Calculated properties

CaSbO₂Cl in P2₁/m, monoclinic by DFT-r2SCAN → atomic volume 19.1 Å^3/atom
IrNi₆Mn in Fm3̄m, cubic by DFT-r2SCAN → atomic volume 11.4 Å^3/atom
GaTiCo₂ in Fm3̄m, cubic by PET-OMATPES (a learned potential that was trained on r2SCAN), at its own relaxed structure and not DFT's → atomic volume 12.2 Å^3/atom; vs measured: volume = 12.47 Å³/atom (diffraction)
AuBa₂P in R3m, rhombohedral by r2SCAN+rVV10 → atomic volume 35.9 Å^3/atom
VTa₃C₂P₂ in P3̄m1, trigonal by DFT-PBEsol → atomic volume 12.6 Å^3/atom
ordered Ga₀.₇₅Al₀.₂₅P₀.₅Sb₀.₅ in Pmm2, orthorhombic by DFT-HSE06 → atomic volume 24.5 Å^3/atom
FeLa₃O₇ in Cmcm, orthorhombic by r2SCAN+U → atomic volume 14.1 Å^3/atom
BaSrZn2Si2 in P-3m1 by DFT-PBEsol → atomic volume 24.4 Å^3/atom
AlLaTeSe in Pm, monoclinic, SL with (m, n) = (3, 3) by DFT-PBEsol → atomic volume 26.2 Å^3/atom
Ti4TaMn in C2/m by DFT-r2SCAN → atomic volume 15.8 Å^3/atom
In₂HgSe₄ in I4̄, tetragonal by RPBE → atomic volume 32.5 Å^3/atom; vs measured: volume = 28.00 Å³/atom (diffraction)
C₃H₆Cl₆Si₃ in P1̄, triclinic, at 2 GPa by PET-OMat-S+D3(BJ) (machine-learned potential) → atomic volume 14.5 Å^3/atom; vs measured: C3H6Cl6Si3 (P-1) at ambient pressure: volume = 17.37 Å³/atom (293 K, diffraction)
ZnAu₂Sc₃ in P4/mmm, tetragonal by DFT-r2SCAN → atomic volume 19.1 Å^3/atom
Ba₃Na₃AsSb₂ in P6̄2m, hexagonal by r2SCAN+D4+SOC → atomic volume 33.7 Å^3/atom
In₃P₂Sb in I4/mmm, tetragonal by optB86b-vdW → atomic volume 23.6 Å^3/atom
ordered TiSe₀.₅S₀.₅ in P3̄m1, trigonal, SL with (m, n) = (2, 2) by DFT-PBEsol → atomic volume 15.3 Å^3/atom
LaSb₂ in P4/nmm, tetragonal by MACE-MPA-0 (machine-learned potential) → atomic volume 31.0 Å^3/atom
Sn₂Ag₃Te₄ in C2/c, monoclinic by r2SCAN+rVV10 → atomic volume 27.8 Å^3/atom
HfGa₂Cl₆ in P3̄1m, trigonal by r2SCAN+rVV10 → atomic volume 28.9 Å^3/atom
cubic IrK₂Br₆ by r2SCAN+rVV10 → atomic volume 29.2 Å^3/atom
ordered KI₀.₂Br₀.₈ in I4/mmm, tetragonal by r2SCAN+rVV10 → atomic volume 36.7 Å^3/atom
ZrNbSe3Te in Pm, +3% biaxial strain in the (001) plane by rVV10 → atomic volume 26.5 Å^3/atom
Cs2Se in P42/mnm by DFT-r2SCAN → atomic volume 61.2 Å^3/atom
Al₃Bi₅Br₁₂ in R3̄c, rhombohedral by r2SCAN+rVV10 → atomic volume 33.5 Å^3/atom
ordered Ba₀.₅Ca₀.₅ZrO₃ in Cmmm, orthorhombic by DFT-r2SCAN → atomic volume 14.2 Å^3/atom
TlSbP₂Se₆ in P2₁, monoclinic by r2SCAN+rVV10 → atomic volume 27.0 Å^3/atom
ZnMg₂O₃ in P4/mmm, tetragonal by DFT-r2SCAN → atomic volume 9.4 Å^3/atom
V₂NbSi in Ama2, orthorhombic by DFT-HSE06 → atomic volume 13.9 Å^3/atom
Rh₆Ru₂Cr in C2/m, monoclinic by MACE-MPA-0 (machine-learned potential) → atomic volume 13.9 Å^3/atom
UGd₂Li₆N₆ in P3̄1m, trigonal by DFT-r2SCAN → atomic volume 11.6 Å^3/atom
ordered CaIrGa₀.₅Al₀.₅ in Ibam, orthorhombic by DFT-r2SCAN → atomic volume 20.3 Å^3/atom
Ni₂UB₂C in I4/mmm, tetragonal, under uniaxial strain of +2.25% in the [110] direction by DFT-PBEsol → atomic volume 10.5 Å^3/atom